Within DFT-r2SCAN, trigonal LiMg3Rh2 (P-3m1) is found to have a width of hyperbolic range of 0.00 eV and a mean interband ε2 from 800 to 2500 nm of 37.

Within DFT-r2SCAN, monoclinic CaBe(PO4)F (P2_1/c) is found to have an electron Frohlich coupling of 2.84, an electron polaron binding of 209 meV, an electron polaron mass of 1.1 m_e, a hole Frohlich coupling of 11.0 and a mean longitudinal polar phonon of 71 meV.

orthorhombic Cu2CrGeSe4 (Pmn2_1) was studied in PBEsol+DMFT, where its largest lasting moment of a d shell in the paramagnet equals 4.480 μB and its largest instantaneous moment of a d shell equals 4.546 μB.

monoclinic Fe(NH3)2PO4 (P2_1/c) was studied in r²SCAN+U, where its field gradient Vzz (Fe) equals 1.04 ×10²¹ V/m², its field gradient's asymmetry (Fe) equals 0.37, its field gradient Vzz (P) equals 0.34 ×10²¹ V/m² and its field gradient's asymmetry (P) equals 0.93.

cubic GeTe(100) with a Pb2ZrTiO6(110) [perovskite (100)] overlayer was studied in r²SCAN+rVV10, where its work of separation equals 0.646 J/m², its shortest distance across equals 3.07 Å and its interface dipole equals 0.376 eV.

Within DFT-r2SCAN, rhombohedral Sc4Rh2PdIn (R-3m) is found to have a nearest neighbours (Sc–Pd) of 2.74 Å, a nearest neighbours (Sc–Rh) of 2.79 Å and a nearest neighbours (Sc–In) of 2.92 Å.

Within PBEsol+DMFT at 600 K with a fixed double counting, paramagnetic, orthorhombic Ti4Cr2Sn2Ge3 (Ibam) (double counting: fixed, bands: pbesol, kelvin: 600) is found to have a paramagnet's gap by DMFT of 0.0 eV, a mass enhancement by DMFT of 1.94, an electronic heat capacity coefficient γ by DMFT, per formula unit of 41.8 mJ/(mol K²), a lasting local moment by DMFT of 1.59 μB and an instantaneous local moment by DMFT of 2.58 μB.

Within r²SCAN+rVV10, orthorhombic MnInSn2Se5 (Cmc2_1) is found to have a band centre from the Fermi level (filled shells, Sn 5s) of -5.82 eV, an electrons per atom (filled shells, Sn 5p) of 1.8, an electrons per atom (filled shells, Se 4p) of 4.6 and a band centre from the Fermi level (filled shells, Se 4p) of -2.86 eV.

Bi2GeO5 (Cmc21) was studied in DFT-r2SCAN, where its lattice constant a equals 15.72 Å, its lattice constant b equals 5.519 Å, its lattice constant c equals 5.401 Å, its density equals 8.086 g/cm³, its mean distance to the nearest neighbour equals 1.956 Å and its mean distance from Bi to its 6 nearest neighbours equals 2.378 Å. When it is measured, a = 15.667, b = 5.493, c = 5.376 Å (diffraction, on the paper's own axes).

Within r²SCAN+U+rVV10, monoclinic NaTlCuCl6 (C2) is found to have an energy above hull of 16 meV/atom, a density of 3.84 g/cm³ and a formation energy with spin-orbit coupling of -1.070 eV/atom.

Mg vacancy in MgZn2Te3 (Cc) was studied in r²SCAN+rVV10 with HSE06 band edges (remark: further charges may be stable), where its transition level above valence band (-1/-2) equals 1.01 eV and its transition level below conduction band (-1/-2) equals 1.58 eV.

orthorhombic Mg5Pd6P (Cmmm) was studied in DFT-r2SCAN, where its elastic constant (C44) equals 59.4 GPa, its elastic constant (C55) equals 46.3 GPa and its elastic constant (C66) equals 8.3 GPa.

Si0.61Y0.39O1.119N0.457 glass was studied in r²SCAN+rVV10 (remark: a learned potential made the glass), where its harmonic heat capacity (500 K) equals 0.698 J/(g K) and its harmonic heat capacity (600 K) equals 0.735 J/(g K).

Ag2Zn (I4/mmm) was studied in DFT-r2SCAN, where its electrons per atom (filled shells, Ag 4d) equals 9.9, its band centre from the Fermi level (filled shells, Ag 4d) equals -5.10 eV, its electrons per atom (filled shells, Zn 3d) equals 10 and its band centre from the Fermi level (filled shells, Zn 3d) equals -7.81 eV.

monoclinic Mg2VWO6 (P2_1/c) was studied in r²SCAN+U, where its energy of formation equals -2.56 eV/atom.

monoclinic Ag3CuF7 (Cm) was studied in DFT-r2SCAN, where its mean phonon frequency (Ag) equals 104 cm-1, its mean phonon frequency (Cu) equals 256 cm-1 and its mean phonon frequency (F) equals 248 cm-1.

monoclinic CsK2TlBr4 (P2/m) was studied in r²SCAN + spin-orbit coupling, where its valence spin splitting equals 0.00 meV, its valence spin splitting coefficient α equals 0.00 eV Å, its conduction spin splitting equals 0.00 meV and its conduction spin splitting coefficient α equals 0.00 eV Å.

Within r²SCAN+DMFT at 600 K with a fixed double counting, paramagnetic, tetragonal ZrNbCo4Sn2 (P4/mmm) (double counting: fixed, bands: r2scan, kelvin: 600) is found to have a paramagnet's gap by DMFT of 0.0 eV, a paramagnet's largest lasting local moment along one axis by DMFT of 0.50 μB and a largest instantaneous local moment along one axis by DMFT of 1.66 μB.

Within DFT-r2SCAN, InTaO4 (Cmmm) is found to have an elastic constant (C11) of 496 GPa, an elastic constant (C12) of 38.5 GPa, an elastic constant (C13) of 161 GPa, an elastic constant (C22) of 282 GPa, an elastic constant (C23) of 122 GPa and an elastic constant (C33) of 470 GPa.

triclinic Tc2As3 (P-1) was studied in DFT-r2SCAN, where its colour CIELAB (L*) equals 73, its colour CIELAB (a*) equals 1, its colour CIELAB (b*) equals -1 and its colour CIELAB (C*) equals 1.

Within r²SCAN with HSE06 band edges, a N-on-O substitution in tetragonal LiGeBO4 (I-4) is found to have a unpaired electrons (charge +3) of 0.00, a unpaired electrons (charge +2) of 1, a unpaired electrons (charge +1) of 0.00, a unpaired electrons (charge 0) of 1 and a unpaired electrons (charge -1) of 0.00.

Within DFT-r2SCAN, LaAu2Ga2 (I4/mmm) is found to have a states at Fermi level with spin-orbit coupling of 0.41 per eV per atom.

Within HSE06 + spin-orbit coupling, monoclinic Cu2HgSiTe2S2 (C2) is found to have a undoped Seebeck coefficient with scattering by density of states (600 K) of -728 μV/K and a undoped Seebeck coefficient with scattering by density of states (900 K) of -500 μV/K.

monoclinic MgHgZnTe3 (Cm) was studied in BEEF-vdW, where its theoretical smallest direct gap equals 0.850 eV.